Simulation summary

Formula & Space group & System & observed & Method & Remark & Result \\
\hline
Sr2Cu3Si & No. 25 & - & - & r2SCAN & - & CIELAB lightness 80; colour parameter a* -2; CIELAB b* 5; chroma (C*ab) 6 \\
walstromite (BaCa2Si3O9) & - & - & - & r2SCAN & - & position of the strongest infrared absorption band 973 cm⁻¹; integrated molar absorption coefficient of the strongest IR band 1100 km/mol; total IR intensity 9643 km/mol; ωLO,max 1113 cm⁻¹ \\
Y7Co6Al7 & No. 127 & - & - & r2SCAN & - & magnetization 0.046 T; spin polarisation P(EF) -6 % \\
Li2Th2As3O & P4/nmm & - & - & HSE06 & - & computed band gap including spin-orbit coupling 0.00 eV \\
Ca3GaAlSn2 & No. 44 & - & - & r2SCAN & - & unscreened Drude plasma frequency ħω_p 2.63 eV; minimum Drude plasma frequency over polarization directions 1.26 eV; first (lowest) plasmon energy 12.60 eV; solar absorptance αs (opaque) 56 %; luminous transmittance of a 10 nm thick film 22 %; hyperbolic bandwidth 0.55 eV \\
BiScO3 (bismuth scandium oxide) & No. 62 & - & - & r2SCAN & - & Sc quadrupolar coupling constant CQ (absolute value) 3.72 MHz; highest ν_NQR(Sc) 0.754 MHz \\
C16H11ClN2O4 & P-1 & - & - & r2SCAN+rVV10 & - & minimum carbon–chlorine bond distance d_min 1.72 Å \\
YGa & Cmcm & - & volume = 23.79 Å³/atom (diffraction) & PET-OMat (a learned potential that was trained on PBE), at its own relaxed structure and not DFT's & - & average volume per atom 24.1 Å3/atom \\
CsCl-type DyMg (210) surface & - & - & - & r2SCAN & - & surface formation energy 1.10 J/m2 \\
Ru2MnSi & No. 123 & - & - & r2SCAN & - & mean interband ε″ (800–2500 nm) 27 \\
Y2CuO4 & I4/mmm & - & - & r2SCAN+U & - & number of 4d electrons per yttrium atom in filled states 1.2; normalized first moment of the occupied Y 4d projected density of states about the VBM -2.70 eV; number of 3d electrons per copper atom in filled states 9.2; normalized first moment of the occupied Cu 3d projected density of states about the VBM -3.93 eV; number of 2p electrons per oxygen atom in filled states 5.0; normalized first moment of the occupied O 2p projected density of states about the VBM -2.23 eV \\
La7GdO12 (101) surface & No. 24 & outermost layer O, subsurface La3O3, from the bulk band edges & - & r2SCAN & - & surface electron affinity 0.49 eV \\
SrAlSn3 & No. 12 & - & - & r2SCAN & - & N(EF) with SOC 0.37 per eV per atom \\
Mg2Zn3Se5 & No. 119 & - & - & WC & without LO-TO splitting & highest phonon wavenumber at q = 0 (without LO–TO splitting) 350 cm⁻¹ \\
Tl2Cu2HfSe4 & C2/m & - & - & PBEsol & - & formation energy -0.63 eV/atom \\
Sr3Mg2As4 & C2/m & - & - & PBEsol & - & Debye temperature from elastic constants 290.5 K \\